Within HSE06, NaB2AsO6 (P-31c) is found to have a theoretical least direct gap of 5.60 eV.
Si4BC4S (No. 164) was studied in HSE06, where its theoretical least direct gap equals 3.26 eV.
RbGeI3 (Pna21) was studied in HSE06, where its theoretical least direct gap equals 1.96 eV and its theoretical band gap with spin-orbit coupling equals 1.83 eV.
cesium zinc antimonide (CsZnSb) (No. 187) was studied in HSE06, where its theoretical least direct gap equals 1.29 eV and its theoretical band gap with spin-orbit coupling equals 0.98 eV.
potassium scandium fluoride (KSc2F7) (No. 65) was studied in HSE06, where its theoretical least direct gap equals 8.31 eV, its density equals 3.08 g/cm³ and its energy above competing phases equals 4 meV/atom.
Be2GeSe4 (No. 82) was studied in HSE06, where its theoretical least direct gap equals 2.24 eV.
beta-CrO(OH) (No. 31) was studied in HSE06, where its theoretical least direct gap equals 4.57 eV.
the Ca-Mg-Bi compound CaMg2Bi2 (No. 164) was studied in HSE06, where its theoretical least direct gap equals 1.12 eV.
Within HSE06, cesium barium antimonide (CsBaSb) (No. 216) is found to have a theoretical least direct gap of 1.72 eV.
Within HSE06, titanium vanadium oxide (TiVO4) (No. 30) is found to have a theoretical least direct gap of 2.17 eV.
Within HSE06, sodium thallium fluoride (Na3TlF6) (No. 12) is found to have a theoretical least direct gap of 5.62 eV.
rubidium strontium chromium oxide (Rb2SrCr2O8) (No. 166) was studied in r2SCAN, where its theoretical least direct gap equals 3.36 eV.
ZnGe(PO4)2 (No. 12) was studied in HSE06, where its theoretical least direct gap equals 5.64 eV, its density equals 4.12 g/cm³ and its energy above competing phases equals 36 meV/atom.
Within r2SCAN, PbGeCl2F2 (No. 8) is found to have a theoretical least direct gap of 3.76 eV.
Within HSE06, LiAuS (Cmcm) is found to have a theoretical least direct gap of 2.77 eV.
Within HSE06, cadmium aluminum telluride (Cd2Al2Te5) (No. 1) is found to have a theoretical least direct gap of 2.36 eV.
CsZn2AsTe (No. 107) was studied in r2SCAN, where its theoretical least direct gap equals 1.09 eV.
Within HSE06, Cs2Cu2GeS4 (C222) is found to have a theoretical least direct gap of 2.55 eV.
Measurements on K2PdBr4 (P4/mmm) find an optical gap of 1.82 eV (single crystal, 8 K, optical absorption). Within HSE06, potassium palladium bromide (K2PdBr4) (No. 123) is found to have a theoretical least direct gap of 2.52 eV.
Within HSE06, Li5Nb5W3O24 (P1) is found to have a theoretical least direct gap of 4.34 eV and a theoretical band gap with spin-orbit coupling of 4.24 eV.
Within HSEsol, ordered LiIn0.5Ga0.5S2 (No. 82) is found to have a theoretical least direct gap of 3.68 eV, a density of 3.24 g/cm³ and an energy above competing phases of 2 meV/atom.
Tl2CdHfO4 (P2/m) was studied in HSE06+D3, where its theoretical least direct gap equals 2.02 eV, its theoretical band gap with spin-orbit coupling equals 1.14 eV, its density equals 10.21 g/cm³ and its energy above competing phases equals 103 meV/atom.
strontium tin nitride (SrSnN2) (No. 122) was studied in HSE06, where its theoretical least direct gap equals 2.18 eV.
Ti2O3(CNO)2 (No. 8) was studied in HSE06, where its theoretical least direct gap equals 3.44 eV.
Within HSE06, Zn2ThSiN4 (No. 121) is found to have a theoretical least direct gap of 2.83 eV, a density of 7.77 g/cm³ and an energy above competing phases of 62 meV/atom.
Within HSE06, GeSiAsH (No. 62) is found to have a theoretical least direct gap of 2.05 eV.
Pb2(SeO4)F2 (No. 15) was studied in HSE06, where its theoretical least direct gap equals 4.81 eV.
Cs2Sn2Se2S3 (C2/c) was studied in HSE06, where its theoretical least direct gap equals 1.77 eV.
Mg3Ti2O7 (C2/m) was studied in HSEsol, where its theoretical least direct gap equals 4.46 eV and its density equals 3.79 g/cm³.
Li3CaSiN3 (No. 2) was studied in HSE06, where its theoretical least direct gap equals 4.16 eV.
Within HSE06, NaScPBr7 (No. 2) is found to have a theoretical least direct gap of 3.99 eV.
Within HSE06, Rb4BiSbCl12 (No. 148) is found to have a theoretical least direct gap of 1.33 eV.